ZnNi7P2 [I4/mmm, #139] | r2SCAN | average volume per atom: 11.4 Å³/atom
HgCu2SiSeTe3 [Cm, #8] | r2SCAN | average volume per atom: 26.6 Å³/atom
Sn7Ge3PbSi [P3m1, #156], at 4.5 GPa | HSE06 | average volume per atom: 28.8 Å³/atom
GeSc2Se2Te2 [R-3m, #166] | PBEsol | average volume per atom: 27.6 Å³/atom
CdI2-type silicon disulfide [P-3m1, #164] | optB88-vdW | average volume per atom: 18.8 Å³/atom [experimental value: SiS2 (I-42d): volume = 21.34 Å³/atom (diffraction)]
Nb10O23 [C2/m] | r2SCAN | average volume per atom: 13.9 Å³/atom
WTaB2 [C2, #5] | PBEsol | average volume per atom: 10.7 Å³/atom
FeRh [R-3m] | r2SCAN | average volume per atom: 13.1 Å³/atom [experimental value: FeRh (Pm-3m): volume = 13.41 Å³/atom (diffraction)]